DFT-r2SCAN predicts that ordered Sn₀.₅Ge₂.₅C (space group Cmm2) (under 8 GPa pressure) (remark: doubtful: the cell's symmetry or starting geometry may have kept it from a lower structure) has a density of states within about 0.2 eV of the Fermi level of 0.201 states/eV per atom. mBEEF gives B27-titanium monoboride (+1.2% (010) biaxial strain) a density of states within about 0.2 eV of the Fermi level of 0.480 states/eV per atom. DFT-r2SCAN predicts that BaInPdZn (space group R3m) (using the BaAuZnIn cell parameters) has a density of states within about 0.2 eV of the Fermi level of 0.531 states/eV per atom and a mean Fermi velocity of 4.881 10⁵ m/s. DFT-PBEsol predicts that the (112̄0) facet of Al₆Cu₃Rh (space group P3m1) (film thickness 6.2 Å) (remark: doubtful) has a density of states within about 0.2 eV of the Fermi level of 0.364 states/eV per atom. vdW-DF-cx predicts that CsCuF₃ (space group P4/mbm) has a density of states within about 0.2 eV of the Fermi level of 0.232 states/eV per atom and a largest spin moment on one atom of 0.000 μB. LAK gives CdZrAg (space group P63/mmc) a density of states within about 0.2 eV of the Fermi level of 0.473 states/eV per atom. vdW-DF-cx predicts that NiTeTl (space group C2/m) has a density of states within about 0.2 eV of the Fermi level of 0.339 states/eV per atom. BLYP predicts that MoCo2 (space group Immm) (+3% biaxial strain in the (001) plane, other dimensions held) has a density of states within about 0.2 eV of the Fermi level of 1.439 states/eV per atom, a mean Fermi velocity of 2.592 10⁵ m/s, a spin polarisation near the Fermi level of -44.32 % and a largest spin moment on one atom of 0.787 μB. DFT-HSE06 predicts that PdTa₄ (space group Fmmm) has a density of states within about 0.2 eV of the Fermi level of 0.762 states/eV per atom. DFT-r2SCAN predicts that CoGeMn (space group P6₃/mmc) (ε_[112̄0] = -1.5%, uniaxial) has a density of states within about 0.2 eV of the Fermi level of 0.392 states/eV per atom, a spin polarisation near the Fermi level of -2.59 % and a largest spin moment on one atom of 3.653 μB. In experiments on CoGeMn (hexagonal Ni2In-type, P63/mmc), the ordered moment is 2.4 μB (for Mn, NMR). DFT-PBEsol gives the (010) facet of CoSiZr (space group P2₁/m) (film thickness 7.5 Å) a density of states within about 0.2 eV of the Fermi level of 0.838 states/eV per atom. DFT-PBEsol gives LiNbPt₂ (space group P4/mmm) a density of states within about 0.2 eV of the Fermi level of 0.598 states/eV per atom. DFT-PBEsol predicts that N₂Sc₃ (space group P3̄m1) ((0001) biaxial strain, ε∥ = +1.5%, ε⊥ = 0) has a density of states within about 0.2 eV of the Fermi level of 0.314 states/eV per atom, an energy relative to the unstrained cell of 7.181 meV/atom and a mean in-plane stress, positive in tension of 5.367 GPa. DFT-HSE06 gives Ta2As (space group P-62m) a density of states within about 0.2 eV of the Fermi level of 0.349 states/eV per atom. DFT-PBEsol predicts that Al₃CoHfNi₂Zr₂ (space group Amm2) (-1% (001) biaxial strain) has a density of states within about 0.2 eV of the Fermi level of 0.678 states/eV per atom, an energy relative to the unstrained cell of 2.161 meV/atom and a mean in-plane stress, positive in tension of -2.254 GPa. HISS gives AuCo₃Hf₄ (space group Pm) (using the Hf₄Pt₃Au cell parameters) a density of states within about 0.2 eV of the Fermi level of 0.532 states/eV per atom. DFT-HSE06 predicts that Zr2Co2Sn (space group Cmmm) has a density of states within about 0.2 eV of the Fermi level of 0.555 states/eV per atom. DFT (LDA) gives FeIr₈ (space group I4/mmm) a density of states within about 0.2 eV of the Fermi level of 0.969 states/eV per atom, a spin polarisation near the Fermi level of 6.89 % and a largest spin moment on one atom of 1.945 μB. rSCAN predicts that AgRhSe₂ (space group R3̄m) has a density of states within about 0.2 eV of the Fermi level of 0.172 states/eV per atom and a mean Fermi velocity of 2.225 10⁵ m/s. DFT-PBEsol predicts that Ga3AlN3As (space group P3m1) (+3.6% shear strain between [1-100] and [11-20]) has a density of states within about 0.2 eV of the Fermi level of 0.146 states/eV per atom and a shear stress of 2.736 GPa. r2SCAN+SOC predicts that BNb₂Ru₆ (space group Fm3̄m) has a density of states within about 0.2 eV of the Fermi level of 0.614 states/eV per atom. DFT-PBEsol gives CSi₆Sn₃ (space group Imm2) a density of states within about 0.2 eV of the Fermi level of 0.132 states/eV per atom, a shear modulus (Hill average) of 42.99 GPa, a Young's modulus (Hill average) of 109.4 GPa, a Poisson's ratio (Hill average) of 0.273, a Vickers hardness (empirical estimate) of 6.492 GPa and a longitudinal speed of sound in a polycrystal of 5.764 km/s. AM05 gives Bi₂FeO₆Sc (space group P4/mmm) (remark: doubtful) a density of states within about 0.2 eV of the Fermi level of 0.524 states/eV per atom and a largest spin moment on one atom of 1.797 μB. DFT (LDA) predicts that MoRuHg (space group I4mm) (on the lattice of MoRuAu) has a density of states within about 0.2 eV of the Fermi level of 0.612 states/eV per atom and a mean Fermi velocity of 3.334 10⁵ m/s. DFT-HSE06 predicts that LuInSn2 (space group P4/nmm) (+3% shear strain between [110] and [001]) has a density of states within about 0.2 eV of the Fermi level of 0.383 states/eV per atom, an energy relative to the unstrained cell of 1.861 meV/atom and a shear stress of 0.823 GPa. DFT-HSE06 predicts that MnFe2Al3 (space group P4/mmm) (remark: doubtful: it relaxed to a cell whose proportions differ from the given one's by over 8%) has a density of states within about 0.2 eV of the Fermi level of 0.274 states/eV per atom, a spin polarisation near the Fermi level of -28.84 %, an elastic constant C11 of 21.39 GPa, an elastic constant C12 of 214.3 GPa, an elastic constant C13 of 83.95 GPa and an elastic constant C33 of 153.7 GPa. rMS-RPBEl predicts that SrAl5 (space group F-43m) (remark: doubtful) has a density of states within about 0.2 eV of the Fermi level of 0.560 states/eV per atom. r2SCAN+D3(BJ) predicts that Pt2S3 (space group R-3m) has a density of states within about 0.2 eV of the Fermi level of 0.203 states/eV per atom. MS0 predicts that a 2D sheet of HfNbS₆Sn (space group P312) (N = 2 layers) has a density of states within about 0.2 eV of the Fermi level of 0.225 states/eV per atom. DFT-r2SCAN gives ordered NbW₀.₅Mo₀.₅C₂ (space group P3m1) a density of states within about 0.2 eV of the Fermi level of 0.419 states/eV per atom. mBEEF gives FeB (space group P-6m2) a density of states within about 0.2 eV of the Fermi level of 0.396 states/eV per atom and a mean Fermi velocity of 3.965 10⁵ m/s. DFT-HSE06 predicts that PSiZr₃ (space group Cmcm) has a density of states within about 0.2 eV of the Fermi level of 0.502 states/eV per atom.